First-principles data

According to DFT-r2SCAN, NaYC₂N₄ [Pbcn] has a r²SCAN bandgap excluding SOC of 4.23 eV.

At the r²SCAN with HSE06 band edges level, interstitial H in hexagonal BaAl2O4 [P63] shows a (-1/+1) defect level above the top of the valence band of 3.73 eV and a (-1/+1) defect level below the bottom of the conduction band of 2.07 eV.

According to PET-OMAD-S (machine-learned potential), Mo₄Sc₄B₅C [P1] has a Hill shear modulus of 81.97 GPa, a Young's modulus E in the Hill approximation of 203.3 GPa, a highest phonon frequency at q = 0 for the cell used in the calculation of 654.2 cm⁻¹, a ΔH_mix relative to Sc₂Mo₂C₃ (C2/m) and Sc₂Mo₂B₃ (C2/m) of 10.63 meV/atom, a Poisson's ratio (Voigt–Reuss–Hill average) of 0.240 and a longitudinal wave velocity of the polycrystalline aggregate of 6.628 km s⁻¹.

According to DFT-r2SCAN, GdZnGe [P63/mmc] has an E_form of -0.74 eV atom⁻¹.

According to DFT-r2SCAN, Ti2MoSn [P4/mmm] has an absolute value of eQV_zz/h at the molybdenum nucleus of 5.12 MHz, a highest zero-field quadrupole resonance frequency of the Mo nuclei of 1.54 MHz, a Vzz at the Sn nucleus of -8.53 ×10²¹ V/m² and a ηQ(Sn) of 0.00.

At the r²SCAN+rVV10 level, NaPdH2F8 [P-1] shows an atomic volume of 11.7 Å3/atom.

According to BEEF-vdW, rock-salt CdO has an atomic volume of 13.8 Å3/atom. In the lab, it shows a volume of 12.95 Å³/atom (diffraction).

According to r²SCAN+U, Ni₃Ca₂O₈ [C2/m] (at 300 K) has a frequency ω at which the normalized cumulative κL of 100 nm grains reaches 50% of 122 cm⁻¹ and a frequency ω at which the normalized cumulative κL of 100 nm grains reaches 90% of 269 cm⁻¹.